First-principles data

compound  space group  system  method  remark  volume per atom [Å3/atom]  experimental value
kesterite copper zinc tin selenide  I4̄  -3% uniaxial strain along [001]  PET-OMAD-S (machine-learned potential)  -  22.5  unstrained Cu2ZnSnSe4 (I-42m): volume 22.93 Å³/atom (diffraction)
Ca₁₅NiIr₄O₂₄  C2  -  r2SCAN+U  -  12.6  -
LiNpSnCl₆  P3̄1c  -  r2SCAN+rVV10  -  26.9  -
Y₂BiTe  Fd3̄m  -  PET-OMat-S (machine-learned potential)  -  30.6  -
TaIr₃  I4/mmm  -  OFR2  -  14.8  TaIr3 (Pm-3m): volume 14.70 Å³/atom (diffraction)
MgTiFe4  F-43m  +1% uniaxial strain along [111]  PBEsol  doubtful  12.4  -
K₂TiTeO₆  Fm3̄m  -  r²SCAN  -  11.9  -
SrN₆  Fddd  at 5 GPa  r²SCAN  -  13.5  -
PdNb2S6  C2/m  -2% uniaxial strain along [010]  r2SCAN+D3(BJ)  -  19.0  -
Ag₄Al  I4/m  -  r²SCAN  -  16.8  -
Ca₂RhSi₂  C2/m  -  r²SCAN  -  20.6  -
Ir₄Co₂Ru₃  Immm  -  PET-OMat-S (machine-learned potential)  -  13.4  -
MoPt2Au2  P-3m1  +1% uniaxial strain along [1-100]  MACE-MPA-0 (machine-learned potential)  -  16.6  -
MnCo₃Pt₂Ni₂  P4̄m2  -  HSE06  -  13.0  -
VMoReN₃  R3̄m  -  r²SCAN  -  9.7  -
aluminium monoxycarbide  P4̄m2  -  r²SCAN  -  11.1  -
Li₆FeF₈  Immm  -  r2SCAN+U  -  9.2  -
TiAl₂  P6₂22  -  TM  -  16.4  TiAl2 (Cmmm): volume 16.09 Å³/atom (diffraction)
ZrTi₅N₆  P3̄m1  -  r²SCAN  -  9.9  -
Au₃AsTe₄  I4̄2m  +2.25% biaxial strain in the (001) plane  PET-OMAD-S (machine-learned potential)  -  30.4  -
CrMnRh₄Ga₂  P4/mmm  -  r²SCAN  -  13.6  -
Cs₂RbAsF₆  Fm3̄m  -0.8% uniaxial strain along [110]  mBEEF  -  21.5  -
Li₄CdN₂  C2/m  +2.4% biaxial strain in the (0001) plane  PBEsol  -  11.4  -
Ta₂Nb₂CN  P3m1  +1% biaxial strain in the (11-20) plane  PET-OMat-S (machine-learned potential)  -  14.1  -
Y₃HfZn₄  P4/mmm  -  HSE06  -  21.7  -
AlBP₂  R3m  -  PET-OMat-S+D3(BJ) (machine-learned potential)  -  15.7  -
In₃GaTe₂S₂  F222  at 1.5 GPa  r²SCAN  -  27.5  -
NbS2BrCl  P-1  -  r2SCAN+rVV10  -  23.1  -
Pb₂MgS₃  P3̄m1  -  rev-vdW-DF2  -  23.4  -
In4AlAs5  Cm  -0.75% biaxial strain in the (100) plane  HSE06  -  26.9  -
CdIn₄P₄S  R3m  -  r2SCAN+rVV10  -  25.4  -
LaIrAs₂  Cmcm  -  r²SCAN  -  21.0  -